Q: What does DD-RSH-CAM give for the point defect H_i in Cd3SeS2 in Fdd2 (remark: further charges may be stable)?
A: The (+1/-1) thermodynamic transition level above the valence band edge is 2.33 eV and the (+1/-1) thermodynamic transition level below the conduction band edge is 0.10 eV.

Task: estimate the PET-OMAD-S (machine-learned potential) result for La4SbP2Te in P2/m.
Answer: compression modulus 61 GPa

Q: What does r2SCAN give for Y3AlGe3 in Cmcm?
A: The electric field gradient V_zz at Al is -2.19 ×10²¹ V/m², the aluminum electric field gradient (EFG) asymmetry parameter is 0.37, the magnitude of e²qQ/h at the Al site is 7.78 MHz and the highest nuclear quadrupole resonance frequency of aluminum is 2.27 MHz.

Q: What does r2SCAN+rVV10 give for the TaN(100)/ML α-In2Se3 (octahedral In down) junction (remark: the sheet didn't stay whole)?
A: The equilibrium interlayer distance d_eq is 2.55 angstrom, the WF of the contact is 3.14 eV and the vacuum-level shift ΔE_vac upon sheet adsorption is 1.20 eV.

Q: What does r2SCAN give for Ba2Ag2In3 in C2/m?
A: The interband contribution to ε_2 at 0.5 eV is 49, the interband contribution to ε_2 at 0.75 eV is 33, the interband contribution to ε_2 at 1 eV is 35, the interband contribution to ε_2 at 1.25 eV is 30, the interband contribution to ε_2 at 1.5 eV is 24 and the interband contribution to ε_2 at 2 eV is 14.

Task: estimate the PET-OMat-S (machine-learned potential) result for omega-zirconium.
Answer: average volume per atom 23.2 Å3/atom
In experiments on Zr (Im-3m), the volume is 23.72 Å³/atom (diffraction).

Q: What does r2SCAN give for Cd2PbZnSTe3 in Amm2 (remark: doubtful)?
A: The directionally averaged hole effective mass (harmonic mean) is 0.326 m_0.

Task: estimate the r2SCAN+rVV10 result for Ag2SnTe3 in Cmc21.
Answer: F_vib including zero-point energy at 50 K 16 meV atom⁻¹, F_vib including zero-point energy at 100 K 6 meV atom⁻¹, F_vib including zero-point energy at 200 K -27 meV atom⁻¹, F_vib including zero-point energy at 298 K -73 meV atom⁻¹, F_vib including zero-point energy at 600 K -256 meV atom⁻¹ and F_vib including zero-point energy at 1000 K -560 meV atom⁻¹